DFT results

Co₅NiCu₄ (P3m1) | HSEsol | calculated band gap 0.0 eV
HfNbTe₄ (P3̄m1) | HSE | calculated band gap 0.0 eV
NaHS (Pmc2₁) | DD-r2SCANH | calculated band gap 6.0 eV
LiPdIrF₆ (P3̄1c) | HSE | calculated band gap 2.5 eV
ordered AuN₂Te₀.₅Se₀.₅ (P1̄), P1̄ ordering, 67% unlike pairs | rev-vdW-DF2 (remark: doubtful: the cell isn't fully relaxed) | calculated band gap 1.1 eV
monoclinic SrIrO₃ | HSE | calculated band gap 0.2 eV [experimental value: SrIrO3 (Pnma): band gap 0 eV (a metal, no gap)]
Cs₃Nd₂TbTe₆ (C2/m) | HSE (remark: 4f levels left out) | calculated band gap 1.9 eV
(La₀.₁₀₄Lu₀.₈₉₆)₂O₃ (Ia3̄), disordered solid solution | HSE | calculated band gap 5.2 eV
Gd3BiO4Br4 (Amm2) | HSE | calculated band gap 4.9 eV
MnBO₃ (C2/c) | GW (G0W0@r2SCAN) | calculated band gap 1.6 eV
ordered In₀.₅Al₀.₅N (P3m1), (112̄0)-plane biaxial strain: -0.5% | GW (G0W0@r2SCAN) | calculated band gap 2.2 eV [experimental value: In0.5Al0.5N (alloy, wurtzite, P63mc): optical gap 2.56 eV (film, sputtered on sapphire, degenerate n-type 10^20-10^21 cm-3, Burstein-Moss shifted)]
NaSn2As3 (Cmc21) | HSE | calculated band gap 0.9 eV
Ca3Pu2TaN6 (C2/m) | HSE | calculated band gap 0.2 eV
H₄SnP₂F₂ (C2/m) | RS-DDH | calculated band gap 2.8 eV
Li₂HfN₂ (P3̄m1) | TASK | calculated band gap 2.8 eV
LiSbTe₂ (R3̄m) | HSE | calculated band gap 1.1 eV